Laboratory data

SrTmCuSe3 (Cmcm, 24 atoms per cell, single crystal, 293 K, single-crystal X-ray diffraction) | measured | cell volume 570.9 Å³
NaH5C6SCl2O4 (P21/c, Z = 4, 100 K, diffraction) | measured | cell volume 968.6 Å³
CuI (R-3m, hexagonal axes, 24 atoms per cell) | measured | cell volume 661 Å³
KIn9Co2 (P6/mmm, Z = 1, 293 K, diffraction) | measured | cell volume 283.6 Å³
Er2Ti3Si4 (P41212, Z = 4, diffraction) | measured | cell volume 619.6 Å³
SmCu2In (MnCu2Al type, Fm-3m, Z = 4) | measured | cell volume 305.1 Å³
Fe (α (bcc), Im-3m, 2 atoms per cell, 298 K, ferromagnetic, slight tetragonality neglected) | measured | cell volume 23.57 Å³
Tb4Rh7Sb6 (Im-3m, 34 atoms per cell, single crystal, single-crystal X-ray diffraction) | measured | cell volume 663.1 Å³